Calculated properties

hexagonal ordered Hf0.9375Zr0.0625 in P-6m2 was studied in r2SCAN, where its N_5d(E_F) of Hf in states/(eV·Hf atom) equals 0.54 and its N_4d(E_F) of Zr in states/(eV·Zr atom) equals 0.60.
Within HSE06, spinel ZnCo2O4 (remark: the highest polar mode's) is found to have a long-wavelength transverse optical (TO) phonon frequency of 688 cm⁻¹.
Within rev-vdW-DF2, HfPtS2Se2 in Cm (remark: doubtful: the cells may differ in a second way, such as a distortion that only some of them made, so their differences needn't come from the stated change) is found to have a theoretical lowest direct band-gap energy E_dir of 0.993 eV.
tetragonal strontium rhodium oxide Sr3Rh2O7 in I4/mmm was studied in r2SCAN+DMFT at 600 K, where its DMFT magnetic-ion character of the band-edge states (lesser of the two edge values, 0 if there is no gap or a broad band defines it) equals 0.00 %.
Within HSE06, substitutional fluorine on the oxygen site adjacent to substitutional yttrium on the hafnium site in zircon-type HfSiO4 is found to have a net magnetic moment of the defect with charge +1 of 1 Bohr magnetons and a net magnetic moment of the defect with charge 0 of 0 Bohr magnetons.
trigonal Ba3P2O2Se6 in P-3m1 ((0001) in-plane biaxial strain of +1.5%) was studied in HSE06, where its theoretical lowest direct band-gap energy E_dir equals 2.000 eV.
The As 3d5/2 core level of stibioclaudetite (SbAsO3) was studied in HSE06, where its E_B measured from E_VBM equals 41.31 eV.
orthorhombic Mn-Fe-Co compound Mn3Fe2Co(010) surface in Cmm2 (film thickness 7.9 Å) was studied in PBEsol (remark: doubtful), where its work function φ equals 4.95 eV.
Within r2SCAN, tetragonal rubidium actinium tantalum oxide RbAcTa2O7 in P4/mmm is found to have an in-plane electron effective mass m*_ab of 0.38 m_e.
wurtzite InSb was studied in PBEsol+D3(BJ), where its wavenumber of the lowest-lying optical phonon at the Brillouin zone centre (negative if imaginary) equals 23.13 cm⁻¹.
Within r2SCAN+rVV10 with HSE06 band edges, the PtS2/PtSe2 vdW heterojunction is found to have a barrier height for electrons going from PtSe2 to PtS2 of -0.110 eV.
Within r2SCAN+rVV10, P63/mmc Mg(10-11) on C2/c Y2SiO5(10-1) is found to have a smallest cross-interface atomic separation of 2.01 Å and an interface dipole Δ of 0.96 eV.
Co3Sn2S2 in R-3m was studied in BLYP, where its net magnetic moment μ equals 0.14 μ_B/atom. In experiments on it, the saturation moment per atom is 0.1243 μB (powder, magnetisation).
K2CsSbO4 in I-4 was studied in PBEsol+D3 (remark: doubtful), where its direction-averaged hole mass m_h (harmonic mean) equals 2.662 m_e.
n = 2 Ruddlesden–Popper Sr3Ti2O7 was studied in r2SCAN, where its averaged Sr self-IFC equals 112 N/m, its averaged Ti self-IFC equals 330 N/m and its averaged O self-IFC equals 168 N/m.
hexagonal Y-Rh-Sn compound YRh3Sn2 in P6/mmm was studied in r2SCAN, where its Im ε_inter at ħω = 3 eV equals 7.7 and its Im ε_inter at ħω = 5 eV equals 6.7.
Within GFN1-xTB (tight binding), orthorhombic In3BP4 in Amm2 is found to have a wavenumber of the lowest-lying optical phonon at the Brillouin zone centre (negative if imaginary) of -150.0 cm⁻¹.
Zn vacancy in Zn2AlO2N in Cmc21 was studied in DD-RSH-CAM (remark: further charges may be stable), where its charge-state transition level (−1/−2) referenced to the VBM equals 3.68 eV and its charge-state transition level (−1/−2) under the CBM equals 0.73 eV.
Within r2SCAN, monoclinic Ni-Pd-Zn compound NiPdZn4 in C2/m is found to have a lightness in the CIE L*a*b* color space of 80, a colour parameter a* of 3, a CIELAB yellow-blue coordinate b* of 4 and a C* of 5.
Within r2SCAN+rVV10, tetragonal copper nitride CuN3(100) surface in I41/amd (N-terminated, with CuN beneath and, on the other side, CuN3-terminated, with N beneath) is found to have a mean E_surf of 0.24 J/m² and a directionally averaged mean tensile surface stress f of 0.4 N/m.
orthorhombic Rh-Ir-Pt compound Rh6IrPt5 in Immm was studied in r2SCAN, where its unscreened intraband plasma energy equals 6.58 eV, its minimum unscreened plasma energy over polarizations equals 6.44 eV, its localized surface plasmon resonance quality factor −ε_1/ε_2 at 633 nm equals 1.1, its solar-weighted absorptance of an optically thick sample equals 17 %, its T_lum (film thickness 10 nm) equals 12 % and its width of the energy range where the principal components of Re ε differ in sign equals 0.00 eV.
Within r2SCAN, Cu3NiCr8S16 in R3m is found to have a N_3d(E_F) of Cu in states/(eV·Cu atom) of 0.47, a N_3d(E_F) of Ni in states/(eV·Ni atom) of 1.11, a N_3d(E_F) of Cr in states/(eV·Cr atom) of 0.28 and a N_3p(E_F) of S in states/(eV·S atom) of 0.31.
monoclinic Sr-Au-In compound Sr3AuIn in C2/m was studied in r2SCAN, where its ΔE_f equals -0.53 eV/atom.
Within r2SCAN+rVV10 with HSE06 band edges, an arsenic vacancy defect in rhombohedral barium aluminum arsenide Ba3Al3As5 in R-3c (at (0.63, 0, 0.25), Wyckoff 18e, for the growth condition that minimizes the defect's E_f) (remark: further charges may be stable) is found to have a defect formation energy ΔH_D,q (q = +3, E_F = E_V) of 0.36 eV, a defect formation energy ΔH_D,q (q = +2, E_F = E_V) of 0.39 eV, a defect formation energy ΔH_D,q (q = +1, E_F = E_V) of 0.44 eV, a defect formation energy ΔH_D,q (q = 0, E_F = E_V) of 1.81 eV and a defect formation energy ΔH_D,q (q = -1, E_F = E_V) of 3.36 eV.